DFT results

At the GGA-PBEsol level, Hg3STe2 (space group I-4m2) shows a bulk modulus of 46 GPa.
At the r2SCAN+rVV10 level, CsGaSnTe4 (space group C2) shows a magnetic moment of 0.00 μB/atom.
According to PBEsol+SOC, Cu3Au-type Pd$_3$Pb (remark: doubtful: the average over energy may be far from the value at the Fermi level itself, and can even change the other way) has a density of states within about 0.2 eV of the Fermi level of 0.342 states/eV per atom.
At the r²SCAN level, NaTl$_2$Sn (space group I4/mmm, #139) shows a magnetic moment of 0.00 μB/atom.
At the r²SCAN level, LiMnRhGa (space group F-43m) shows a magnetic moment of 0.00 μB/atom.
At the r2SCAN+rVV10 level, Ir2Te2IBr (space group Pmm2) shows a formation energy of -0.26 eV/atom.
According to r²SCAN, tetragonal KN$_3$ (space group I4/mcm, #140) has an electronic permittivity of 2.48, a lowest optical vibration at Γ of 103 cm⁻¹ and a highest vibration at Γ, with the longitudinal shift of 2168 cm⁻¹. When KN3 (I4/mcm) is measured, the electronic permittivity is 2.3.
According to DFT-LDA, hexagonal close-packed Mg (remark: doubtful) has a density of states within about 0.4 eV of the Fermi level of 0.354 states/eV per atom.
According to GGA-PBEsol, ZrNb$_2$C (space group P6$_3$/mmc, #194) has a lowest optical phonon at the zone centre (negative if imaginary) of -69.42 cm⁻¹.
At the HSE level, Cs$_2$O (space group R$\bar{3}$m, #166) shows a magnetic moment of 0.00 μB/atom.
At the GGA-PBEsol level, L12 Ni$_3$Si shows a volume of 10.4 Å³/atom.
According to GGA-PBEsol, ordered Mg$_{0.5}$Zn$_{0.5}$Se (space group P3m1, #156) (-1% (0001) biaxial strain) has a lattice constant a of 4.045 Å, a lattice constant c of 6.764 Å, a density of 4.291 g/cm³, a mean distance to the nearest neighbour of 2.466 Å, a shortest distance from Zn to its first shell of neighbours of 2.439 Å and a longest distance from Zn to its first shell of neighbours of 2.468 Å.
According to r2SCAN+D4, alpha-ZrNI (space group Pmmn) has an electron effective mass of 0.47 m_e.
At the HSE06@PBE level, BeZnSe2 (space group R3m) (+1.5% biaxial strain in the (0001) plane) shows a calculated band gap of 3.35 eV.
At the r²SCAN level, NaCdP (space group F$\bar{4}$3m, #216) shows a calculated least direct gap of 0.54 eV.
According to r2SCAN+rVV10, ordered Ba$_2$Cd$_{0.5}$Zn$_{0.5}$P$_2$ (space group Cm, #8) has a formation energy of -1.08 eV/atom.
At the GGA-PBEsol level, PdS (space group P6$_3$/mmc, #194) (remark: without LO-TO splitting) shows a highest zone-center phonon of 222 cm-1. In the lab, PdS (tetragonal PdS, P42/m) shows a highest zone-centre phonon of 400.1 cm⁻¹ (ceramic, 10 K, Raman scattering).
According to GGA-PBE, Ce$_2$Ir$_4$Si$_3$P (space group P4mm, #99) has a shear modulus of 106.6 GPa and a Young's modulus of 265 GPa.
At the r²SCAN level, CaGeO$_3$ (space group R$\bar{3}$c, #167) shows a density of 5.15 g/cm³ and a cohesive energy of 5.36 eV/atom. Experiment gives CaGeO3 (perovskite, Pnma) a density of 5.17 g/cm³.
According to r²SCAN, fluorite-type PtGa$_2$ (space group Fm$\bar{3}$m, #225) has an electron-phonon coupling constant λ of 0.687 and an electrons' mean free path at 300 K of 8.003 nm.
At the r²SCAN level, IrBe2Zn (space group Fm-3m) shows a density of 10.60 g/cm³, a cohesive energy of 4.38 eV/atom and a states at Fermi level of 0.29 per eV per atom.
At the r²SCAN level, Sb$_2$(AsO$_4$)(PO$_4$) (space group P2$_1$/m, #11) shows an electron effective mass of 1.22 m_e.
According to r2SCAN+rVV10, GeSb (space group P-3m1) has a volume of 23.9 Å³/atom.
According to GGA-PBEsol, NaNCO (space group R3m, #160) has an elastic constant C11 of 35.12 GPa, an elastic constant C12 of 13.10 GPa, an elastic constant C13 of 20.39 GPa, an elastic constant C33 of 90.74 GPa and an elastic constant C44 of 0.52 GPa.